Calculated properties

Fe<sub>3</sub>Nb<sub>3</sub>SO<sub>11</sub> (P1), pair arrangement: intermediate / HSE06 hybrid DFT (remark: not the ground state; doubtful: the run may have ended in a false, metastable or unconverged electronic or spin state) / net spin magnetic moment per cell: 28 μ_B
Bi2SbTe3 (P-3m1) / r2SCAN+rVV10 / modulus of elasticity in shear: 20.2 GPa / Young modulus: 50.0 GPa / Poisson's ratio σ: 0.24 / theoretical density: 7.47 g/cc / hydrostatic bulk modulus: 29.7 GPa / elastic anisotropy index Aᵁ: 2.1
BeF<sub>2</sub>(10-11) [P3<sub>1</sub>21] covered by BaMoO<sub>3</sub>(110) [Pm-3m] / r2SCAN+rVV10 (remark: this method failed a lab check: work of separation) / ideal work of separation: 1.24 J m-2
In<sub>3</sub>AlAs<sub>3</sub>Sb (Pmm2), at a pressure of 2 GPa / CHGNet 0.3.0 (machine-learned potential) (remark: doubtful: it relaxed to a cell whose proportions differ from the given one's by over 8%) / lowest Γ-point phonon frequency excluding acoustic modes (imaginary reported as negative): -26.86 1/cm
Sc<sub>12</sub>Co<sub>6</sub>Zn (Im-3) / r2SCAN meta-GGA / Curie temperature T<sub>C</sub>: 210 K / T<sub>MFA</sub>: 308 K / Θ<sub>CW</sub>: 308 K
Ag<sub>2</sub>HgGeTe<sub>3</sub>Se (Cm) / r2SCAN+rVV10 / u<sub>rms</sub>(Se) along a at 298 K: 0.123 angstrom / rms displacement u<sub>rms</sub> of Se along [010] at T = 298 K: 0.154 angstrom
La4Bi4O3S8F (I-42m) / r2SCAN+rVV10 / average partial charge on lanthanum by Bader partitioning: 2.10 e / average partial charge on bismuth by Bader partitioning: 1.24 e / average partial charge on oxygen by Bader partitioning: -1.33 e / average partial charge on sulfur by Bader partitioning: -1.07 e / average partial charge on fluorine by Bader partitioning: -0.82 e
BaCaMn<sub>2</sub>O<sub>5</sub> (P4/mmm) / r2SCAN+U / ΔE to next VB (same spin): 0.00 eV
CrVW<sub>2</sub>O<sub>8</sub> (Cmmm) / HSE06 hybrid DFT / highest Cr on-site moment magnitude within atom-centered spheres: 2.50 μ_B / highest V on-site moment magnitude within atom-centered spheres: 1.56 μ_B / highest W on-site moment magnitude within atom-centered spheres: 0.47 μ_B
Y<sub>2</sub>CoC (Cmcm), rich: C / r2SCAN meta-GGA / E<sub>surf</sub> for the lowest-energy termination of the most easily formed face in the C-rich limit: 0.65 J m-2 / work function of the most stable termination of the lowest-energy surface in the C-rich limit: 2.93 eV
Ca<sub>3</sub>HfSi<sub>2</sub>O<sub>9</sub> (P2<sub>1</sub>/c) / r2SCAN meta-GGA / bulk modulus B<sub>0</sub>: 115 GPa
Na<sub>6</sub>IrO<sub>6</sub> (R-3) / r2SCAN meta-GGA / Ir 5d PDOS per atom integrated over occupied states: 6.1 / occupied Ir 5d band centre relative to the VBM: -4.68 eV / O 2p PDOS per atom integrated over occupied states: 5.1 / occupied O 2p band centre relative to the VBM: -2.12 eV
Ca2Ge7O16 (P-4b2) / HSE06 hybrid DFT / atomic volume: 12.1 Å³ per atom; vs expt.: volume = 11.92 Å³/atom (295 K, diffraction)
MnGa4 (Im-3m), at 600 K / r2SCAN meta-GGA / percentage ratio of third-order to harmonic forces under classical thermal sampling: 21 / percentage contribution of four-phonon processes to the scattering of heat-carrying phonons: 20 / off-diagonal contribution to lattice thermal conductivity in percent: 5
Ac<sub>2</sub>YTl<sub>3</sub>Te<sub>6</sub> (C2/m), +2% biaxial strain parallel to (010), zero out-of-plane strain / HSE06 hybrid DFT / calculated bandgap energy: 1.79 eV
Rb<sub>4</sub>RhO<sub>4</sub> (I4/m) / r2SCAN meta-GGA / T<sub>MFA</sub>: 42 K / Θ<sub>CW</sub>: -42 K / magnon energy bandwidth: 7.2 meV / maximum magnon velocity: 4.6 km s⁻¹
C<sub>20</sub>H<sub>20</sub>N<sub>6</sub>NiO<sub>10</sub> (P-1) / r2SCAN+rVV10 / electron band mass: 9.20 m0
In<sub>2</sub>O<sub>3</sub> glass, Cl in an interstitial position, mean across sites / HSE06 hybrid DFT (remark: this method missed its lab check; a learned potential made the glass; often inside a band) / vertical charge transition level above the VBM, charge 0 to -1: 2.57 eV / vertical trap depth below the conduction band edge for q = 0 → -1: -0.39 eV
ZrCoAl3 (Pnma) / r2SCAN meta-GGA / Co quadrupolar coupling magnitude: 25.4 MHz / highest ν<sub>NQR</sub>(Co): 5.43 MHz
antifluorite rubidium selenide / HSE06+BSE / binding energy E<sub>b</sub> of the lowest-energy direct exciton: 0.610 eV / energy of the first bright exciton: 2.379 eV
TaNb<sub>6</sub>Ir (Pm-3), Ir-193 Moessbauer spectrometry / r2SCAN meta-GGA / chemical isomer shift of Ir relative to iridium metal: 1.52 mm/s / quadrupole splitting ΔE<sub>Q</sub> of Ir: 0.00 mm/s
Y<sub>5</sub>Re<sub>2</sub>O<sub>12</sub> (C2/m) / r2SCAN meta-GGA / atomic volume: 13.1 Å³ per atom
Li<sub>3</sub>CuAt<sub>4</sub> (I-42m) / r2SCAN+rVV10 / hull distance: 37 meV per atom / theoretical density: 5.68 g/cc / ΔE<sub>f</sub> with SOC: -0.709 eV/atom
germanium-selenium-sulfur glass (19 at.% Ge, 51 at.% Se and 30 at.% S) / r2SCAN+rVV10 (remark: a learned potential made the glass) / density (d): 3.592 g/cc / Young modulus: 12.404 GPa / mean coordination number: 2.380 / avg. bond length: 2.299 angstrom / ΔE<sub>f</sub>: -0.099 eV/atom